First-principles data

Q: What does r2SCAN+rVV10 shifted to the HSE06 gap give for Li3IBr2 in Cc?
A: The long-wavelength refractive index is 1.73, the ion-clamped dielectric constant is 2.99, the index of refraction at 589 nm is 1.76, the optical birefringence (λ → ∞) is 0.001, the double refraction for 589 nm light is 0.001 and the Abbe no. is 34.

Task: estimate the r2SCAN shifted to the HSE06 gap result for SrBiO3 in C2/c.
Answer: long-wavelength refractive index 2.48, ion-clamped dielectric constant 6.16, index of refraction at 589 nm 4.33, optical birefringence (λ → ∞) 0.089, double refraction for 589 nm light 0.557 and direct absorption onset at α = 1 μm⁻¹ 1.95 eV

Q: What does r2SCAN+U shifted to the HSE06 gap give for Ni3MoO4(TeO3)2 in P2_12_12_1?
A: The long-wavelength refractive index is 2.04, the ion-clamped dielectric constant is 4.16, the index of refraction at 589 nm is 2.10, the optical birefringence (λ → ∞) is 0.074, the double refraction for 589 nm light is 0.083 and the Abbe no. is 23.

Task: estimate the r2SCAN shifted to the HSE06 gap result for ordered In0.75Ga1.25O3 in Ia-3d.
Answer: long-wavelength refractive index 1.96, ion-clamped dielectric constant 3.84, index of refraction at 589 nm 2.01, Abbe no. 28, direct absorption onset at α = 1 μm⁻¹ 3.80 eV and calculated absorption onset energy minus bandgap 0.41 eV

Task: estimate the r2SCAN+rVV10 shifted to the HSE06 gap result for the cesium calcium tin chloride Cs3Ca2SnCl9 in P-3m1.
Answer: long-wavelength refractive index 1.75, ion-clamped dielectric constant 3.06, index of refraction at 589 nm 1.79, optical birefringence (λ → ∞) 0.001, double refraction for 589 nm light 0.001 and Abbe no. 28

Q: What does r2SCAN+rVV10 shifted to the HSE06 gap give for the rubidium silver selenide RbAgSe in P6_3/mmc?
A: The long-wavelength refractive index is 2.44, the ion-clamped dielectric constant is 5.95, the index of refraction at 589 nm is 2.51, the optical birefringence (λ → ∞) is 0.581, the double refraction for 589 nm light is 0.565 and the direct absorption onset at α = 1 μm⁻¹ is 1.14 eV.

Q: What does r2SCAN shifted to the HSE06 gap give for KNa2AsO4 in Pmn21?
A: The long-wavelength refractive index is 1.56, the ion-clamped dielectric constant is 2.44, the index of refraction at 589 nm is 1.58, the optical birefringence (λ → ∞) is 0.005, the double refraction for 589 nm light is 0.005 and the Abbe no. is 51.

Q: What does r2SCAN+rVV10 shifted to the HSE06 gap give for SrGa2Se4 in Cccm?
A: The long-wavelength refractive index is 2.42, the ion-clamped dielectric constant is 5.86, the index of refraction at 589 nm is 2.56, the optical birefringence (λ → ∞) is 0.195, the double refraction for 589 nm light is 0.230 and the Abbe no. is 14.

Task: estimate the r2SCAN+rVV10 shifted to the HSE06 gap result for C28H22CuN4O6 in P-1.
Answer: long-wavelength refractive index 1.85, ion-clamped dielectric constant 3.44, index of refraction at 589 nm 1.96, optical birefringence (λ → ∞) 0.482, double refraction for 589 nm light 0.641 and direct absorption onset at α = 1 μm⁻¹ 2.82 eV

Q: What does r2SCAN shifted to the HSE06 gap give for SrCl2F2 in C2/m?
A: The long-wavelength refractive index is 1.61, the ion-clamped dielectric constant is 2.60, the index of refraction at 589 nm is 1.64, the optical birefringence (λ → ∞) is 0.376, the double refraction for 589 nm light is 0.412 and the Abbe no. is 38.

Q: What does r2SCAN shifted to the HSE06 gap give for the potassium thallium actinium oxide K3TlAc2O6 in C2/m?
A: The long-wavelength refractive index is 1.93, the ion-clamped dielectric constant is 3.74, the index of refraction at 589 nm is 2.00, the optical birefringence (λ → ∞) is 0.103, the double refraction for 589 nm light is 0.124 and the Abbe no. is 16.

Q: What does r2SCAN+rVV10 shifted to the HSE06 gap give for the potassium barium neptunium sulfide K2BaNpS4 in P2/m?
A: The long-wavelength refractive index is 2.09, the ion-clamped dielectric constant is 4.38, the index of refraction at 589 nm is 2.20, the optical birefringence (λ → ∞) is 0.174, the double refraction for 589 nm light is 0.230 and the direct absorption onset at α = 1 μm⁻¹ is 2.56 eV.

Q: What does r2SCAN+rVV10 shifted to the HSE06 gap give for the thallium uranium tin sulfide Tl2USnS4 in P2/m?
A: The long-wavelength refractive index is 2.93, the ion-clamped dielectric constant is 8.57, the index of refraction at 589 nm is 3.41, the optical birefringence (λ → ∞) is 0.127, the double refraction for 589 nm light is 0.555 and the direct absorption onset at α = 1 μm⁻¹ is 1.91 eV.

Q: What does r2SCAN+U shifted to the HSE06 gap give for h-TmMnO3?
A: The long-wavelength refractive index is 2.07, the ion-clamped dielectric constant is 4.30, the index of refraction at 589 nm is 2.17, the optical birefringence (λ → ∞) is 0.104, the double refraction for 589 nm light is 0.071 and the direct absorption onset at α = 1 μm⁻¹ is 2.67 eV.

Task: estimate the r2SCAN+rVV10 shifted to the HSE06 gap result for the potassium thallium zinc chloride KTlZn2Cl8 in C2/m.
Answer: long-wavelength refractive index 1.84, ion-clamped dielectric constant 3.37, index of refraction at 589 nm 1.91, optical birefringence (λ → ∞) 0.042, double refraction for 589 nm light 0.046 and Abbe no. 12

Q: What does r2SCAN+rVV10 shifted to the HSE06 gap give for the rubidium samarium silver selenide RbSm2Ag3Se5 in Cmcm?
A: The long-wavelength refractive index is 2.66, the ion-clamped dielectric constant is 7.06, the index of refraction at 589 nm is 2.99, the optical birefringence (λ → ∞) is 0.125, the double refraction for 589 nm light is 0.173 and the direct absorption onset at α = 1 μm⁻¹ is 2.22 eV.

Experiment gives Zn2SiO4 (willemite, R-3) a refractive index of 1.691 (at 589 nm). Experiment gives Zn2SiO4 (β) a size of the birefringence of 0.009 (at 589 nm).
Q: What does r2SCAN shifted to the HSE06 gap give for Zn2SiO4-II?
A: The long-wavelength refractive index is 1.73, the ion-clamped dielectric constant is 3.00, the index of refraction at 589 nm is 1.75, the optical birefringence (λ → ∞) is 0.015, the double refraction for 589 nm light is 0.015 and the Abbe no. is 52.

Task: estimate the r2SCAN+rVV10 shifted to the HSE06 gap result for C10H8CoN8O2 in P-1.
Answer: long-wavelength refractive index 1.86, ion-clamped dielectric constant 3.44, index of refraction at 589 nm 1.93, optical birefringence (λ → ∞) 0.520, double refraction for 589 nm light 0.607 and Abbe no. 14

Q: What does r2SCAN+rVV10 shifted to the HSE06 gap give for the rubidium chloride RbCl5 in Cm?
A: The long-wavelength refractive index is 1.86, the ion-clamped dielectric constant is 3.46, the index of refraction at 589 nm is 1.94, the optical birefringence (λ → ∞) is 0.623, the double refraction for 589 nm light is 0.747 and the Abbe no. is 14.

Q: What does r2SCAN+rVV10 shifted to the HSE06 gap give for the calcium tin sulfide CaSn2S5 in P-1?
A: The long-wavelength refractive index is 2.62, the ion-clamped dielectric constant is 6.84, the index of refraction at 589 nm is 2.94, the optical birefringence (λ → ∞) is 0.140, the double refraction for 589 nm light is 0.167 and the direct absorption onset at α = 1 μm⁻¹ is 1.80 eV.

Task: estimate the r2SCAN shifted to the HSE06 gap+SOC result for the Ba-Ca-Ag-Bi compound BaCaAgBi in F-43m.
Answer: long-wavelength refractive index 6.67, ion-clamped dielectric constant 44.4, index of refraction at 589 nm 3.53, direct absorption onset at α = 1 μm⁻¹ 0.51 eV, calculated absorption onset energy minus bandgap 0.38 eV and direct absorption onset at α = 10 μm⁻¹ 0.51 eV

Q: What does r2SCAN+rVV10 shifted to the HSE06 gap give for RbThSe2Cl in P2_1/m?
A: The long-wavelength refractive index is 2.10, the ion-clamped dielectric constant is 4.39, the index of refraction at 589 nm is 2.21, the optical birefringence (λ → ∞) is 0.230, the double refraction for 589 nm light is 0.300 and the Abbe no. is 13.

Task: estimate the r2SCAN+rVV10 shifted to the HSE06 gap result for the zinc aluminum chloride ZnAl2Cl8 in C2/m.
Answer: long-wavelength refractive index 1.70, ion-clamped dielectric constant 2.90, index of refraction at 589 nm 1.72, optical birefringence (λ → ∞) 0.041, double refraction for 589 nm light 0.044 and Abbe no. 47

Q: What does r2SCAN+rVV10 shifted to the HSE06 gap give for C22H13IO2 in P-1?
A: The long-wavelength refractive index is 1.87, the ion-clamped dielectric constant is 3.48, the index of refraction at 589 nm is 1.94, the optical birefringence (λ → ∞) is 0.218, the double refraction for 589 nm light is 0.261 and the Abbe no. is 16.

Q: What does r2SCAN+U+rVV10 shifted to the HSE06 gap give for the rubidium indium titanium bromide RbIn2TiBr6 in P-1?
A: The long-wavelength refractive index is 2.00, the ion-clamped dielectric constant is 3.99, the index of refraction at 589 nm is 2.10, the optical birefringence (λ → ∞) is 0.061, the double refraction for 589 nm light is 0.084 and the direct absorption onset at α = 1 μm⁻¹ is 2.49 eV.

Task: estimate the r2SCAN shifted to the HSE06 gap result for NaLiRuF6 in C2/c.
Answer: long-wavelength refractive index 1.56, ion-clamped dielectric constant 2.42, index of refraction at 589 nm 1.59, optical birefringence (λ → ∞) 0.044, double refraction for 589 nm light 0.049 and direct absorption onset at α = 1 μm⁻¹ 2.55 eV

Q: What does r2SCAN+rVV10 shifted to the HSE06 gap give for the potassium zinc telluride K2ZnTe2 in Ibam?
A: The long-wavelength refractive index is 2.19, the ion-clamped dielectric constant is 4.81, the index of refraction at 589 nm is 2.33, the optical birefringence (λ → ∞) is 0.112, the double refraction for 589 nm light is 0.134 and the Abbe no. is 11.

Q: What does r2SCAN+rVV10 shifted to the HSE06 gap give for TlHgICl2 in P21/m?
A: The long-wavelength refractive index is 2.18, the ion-clamped dielectric constant is 4.77, the index of refraction at 589 nm is 2.29, the optical birefringence (λ → ∞) is 0.238, the double refraction for 589 nm light is 0.289 and the Abbe no. is 15.

In experiments on Bi2O2Se (I4/mmm), the electronic permittivity is 13.3 (single crystal, in the basal plane, infrared reflectivity fit).
Task: estimate the r2SCAN+rVV10 shifted to the HSE06 gap result for Bi2O2Se in C2/c.
Answer: long-wavelength refractive index 3.13, ion-clamped dielectric constant 9.80, index of refraction at 589 nm 3.80, optical birefringence (λ → ∞) 0.399, double refraction for 589 nm light 0.602 and direct absorption onset at α = 1 μm⁻¹ 1.92 eV

Q: What does r2SCAN shifted to the HSE06 gap give for the strontium mercury cadmium fluoride SrHg2CdF8 in I-4m2?
A: The long-wavelength refractive index is 1.64, the ion-clamped dielectric constant is 2.70, the index of refraction at 589 nm is 1.67, the optical birefringence (λ → ∞) is 0.001, the double refraction for 589 nm light is 0.001 and the Abbe no. is 44.

Q: What does r2SCAN+rVV10 shifted to the HSE06 gap give for Cs2CdCl3F in Immm?
A: The long-wavelength refractive index is 1.67, the ion-clamped dielectric constant is 2.80, the index of refraction at 589 nm is 1.70, the optical birefringence (λ → ∞) is 0.046, the double refraction for 589 nm light is 0.050 and the Abbe no. is 45.

Task: estimate the r2SCAN+U shifted to the HSE06 gap result for SrFeTi(PO4)3 in R3c.
Answer: long-wavelength refractive index 1.77, ion-clamped dielectric constant 3.13, index of refraction at 589 nm 1.81, optical birefringence (λ → ∞) 0.029, double refraction for 589 nm light 0.028 and Abbe no. 24